First-principles data

formula, symmetry, case, measured, theory, remark, result
MgCd3STe3, No. 160, -, -, GGA-PBEsol, -, frequency of the lowest Γ-point optical mode (negative values denote imaginary frequencies) 22.41 cm⁻¹
C18H14N4O2, No. 2, -, -, r2SCAN+rVV10, -, hole effective mass along the a axis 3.2 m_0; hole effective mass m_h* at 27° to the [01−1] axis 43 m_0
ScNi2B2C, No. 139, -, -, r²SCAN, -, ρλ along the worst axis 10.2 ×10⁻¹⁶ Ω m²
MgInGaTe2S2, No. 1, -, -, r²SCAN, -, frequency of the lowest Γ-point optical mode (negative values denote imaginary frequencies) 68.10 cm⁻¹; average high-frequency dielectric constant 6.358; n_∞ (orientational average) 2.522
Ru2PtAg, No. 47, -, -, PET-OMAD-S (machine-learned potential), -, VRH shear modulus G 96.49 GPa; Young's modulus E in the Hill approximation 252.4 GPa; ν_VRH 0.308; longitudinal wave velocity of the polycrystalline aggregate 4.903 km/s; isotropic aggregate V_S 2.584 km/s; Θ_D (elastic) 352.7 K
(201) RuSn surface, No. 198, -, -, r²SCAN, -, vacuum work function 4.49 eV
HfV2Rh9, No. 164, -0.8% equibiaxial strain in (0001), -, GGA-PBEsol, without LO-TO splitting, maximum zone-center phonon frequency (no LO-TO splitting) 280 cm⁻¹
C4Cl4S3, No. 2, P = 4.5 GPa, "C4Cl4S3 (P-1) at ambient pressure: volume = 21.18 Å³/atom (180 K, diffraction)", rVV10, -, cell volume per atom 17.1 A^3/atom
(001) Au3Ag4In2 surface, No. 12, slab thickness = 8.2 Å, -, r²SCAN, -, calculated energy band gap 0.00 eV
Ni2V4O9, No. 9, "gap: HSE06, wavelength: 589, thickness: 50", -, "an independent-particle absorption spectrum (r2SCAN+U, shifted to HSE06's gap)", -, calculated offset of the absorption edge above E_g 0.01 eV; refractive index at 589 nm 2.87; birefringence at 589 nm 0.322
Ca3PtAu2, No. 65, -, -, r²SCAN, -, "optical dielectric constant (real part, 633 nm) -6.2; imaginary permittivity ε″ at 633 nm 15"
"non-crystalline Ta-Ir-Si (21 at.% Ir and 14 at.% Si, balance Ta)", -, -, -, r²SCAN, a learned potential made the glass, harmonic vibrational heat capacity per unit mass at 100 K 0.106 J g⁻¹ K⁻¹; harmonic vibrational heat capacity per unit mass at 150 K 0.126 J g⁻¹ K⁻¹; harmonic vibrational heat capacity per unit mass at 200 K 0.136 J g⁻¹ K⁻¹; harmonic vibrational heat capacity per unit mass at 250 K 0.142 J g⁻¹ K⁻¹; harmonic vibrational heat capacity per unit mass at 300 K 0.145 J g⁻¹ K⁻¹; harmonic vibrational heat capacity per unit mass at 400 K 0.149 J g⁻¹ K⁻¹
RbSnCl3, No. 11, -, -, PET-OMAD-S (machine-learned potential), -, cell volume per atom 32.1 A^3/atom
CaS(100) with a Mg(0001) overlayer, -, -, -, r2SCAN+rVV10, -, shortest interatomic distance across the interface 2.62 Å; interfacial dipole energy 1.12 eV
GaI2, No. 161, -, -, r2SCAN+rVV10, -, valence-band separation E_v1 − E_v2 0.00 eV
V5Ge4, No. 62, -, -, GGA-PBEsol, -, cell volume per atom 13.8 A^3/atom